Simulation summary

| crystal | symmetry | system | experiment | theory | remark | result |
|---|---|---|---|---|---|---|
| rhombohedral Ga2PAs | R-3m | on the lattice of Al2PAs | - | GGA-PBEsol | - | ρ_0λ within the basal plane 7.980 10⁻¹⁶ Ω m²; ρ_0λ along c 8.139 10⁻¹⁶ Ω m² |
| cubic MoSCl | F-43m | - | - | r²SCAN | - | computed bandgap 1.1 eV |
| tetragonal LiMg3Au2 | P4mm | - | - | r²SCAN | - | ρ_calc 7.39 g/cm^3; energy above the convex hull of competing phases 67 meV atom⁻¹; crystal binding energy relative to isolated atoms 2.72 eV/atom; N(E_F) 0.28 per eV per atom |
| rhombohedral Ba2Ga2Se | R-3m | - | - | r²SCAN+rVV10 | - | heat of formation -1.3 eV/atom |
| rhombohedral Ba6Ho3AlO12 | R-3 | - | - | HSE | 4f levels left out | computed smallest valence-to-conduction band separation at the same k-point 4.97 eV |
| hexagonal ScAuSi | P-6m2 | - | - | r²SCAN | - | ρ_calc 8.46 g/cm^3; energy above the convex hull of competing phases -58 meV atom⁻¹; crystal binding energy relative to isolated atoms 4.84 eV/atom; N(E_F) 0.12 per eV per atom |
| trigonal ZrSeTe | P3m1 | two-dimensional (2D) nanosheet, 2 layers | - | r²SCAN+rVV10 | - | energy of cleavage 0.3 J/m^2 |
| rock-salt ScSe | Fm-3m | - | volume = 20.09 Å³/atom (diffraction) | SevenNet-l3i5 (machine-learned potential) | - | mean atomic volume 21 Å3/atom |